How well do first-principles methods describe antifluorite Rb2S?

Volume
- calculated, GGA-PBE: 40.05 Å³/atom
- calculated, vdW-DF-cx: 38.16 Å³/atom
- calculated, r²SCAN+D3(BJ): 38.21 Å³/atom
- calculated, r²SCANh: 38.96 Å³/atom
- calculated, B3LYP: 40.96 Å³/atom
- calculated, LDA: 35.49 Å³/atom
- calculated, PBE0: 39.2 Å³/atom
- calculated, HSE06: 39.28 Å³/atom
- calculated, PET-MAD (a learned potential that was trained on r²SCAN), at its own relaxed structure and not DFT's: 38.86 Å³/atom
- calculated, SevenNet-0 (machine-learned potential): 40.14 Å³/atom
- calculated, r²SCAN: 39.14 Å³/atom
- calculated, vdW-DF3-opt2: 37.9 Å³/atom
- calculated, rev-vdW-DF2: 38.39 Å³/atom
- calculated, GGA-PBEsol: 37.65 Å³/atom
- experiment: 37.31 Å³/atom (diffraction)

Lattice constant a
- calculated, r²SCAN: 7.773 Å
- calculated, LDA: 7.523 Å
- calculated, revPBE+D3: 7.759 Å
- calculated, rVV10: 7.745 Å
- calculated, vdW-DF-cx: 7.708 Å
- calculated, r²SCAN+D3: 7.708 Å
- calculated, HSEsol: 7.665 Å
- calculated, HSE06: 7.782 Å
- calculated, PBE0: 7.777 Å
- calculated, GGA-PBEsol: 7.676 Å
- calculated, r²SCAN+D4: 7.745 Å
- calculated, rev-vdW-DF2: 7.723 Å
- calculated, BEEF-vdW: 7.904 Å
- calculated, GGA-PBE: 7.833 Å
- experiment: 7.65 Å
- experiment: 7.665 Å (fluorite or antifluorite type)
- experiment: 7.64 Å (CaF2 type (C1))

Entropy at 300 K
- calculated, GGA-PBE: 145.3 J/(K mol Rb2S)
- calculated, GGA-PBEsol: 141.4 J/(K mol Rb2S)
- calculated, PET-OMAD-S (machine-learned potential): 143.4 J/(K mol Rb2S)
- experiment: 134 J/(mol K) (standard entropy, cubic, 298 K)
- experiment: 134 J/(mol K) (standard entropy)
- experiment: 32 cal/(mol K) (standard entropy, 298 K)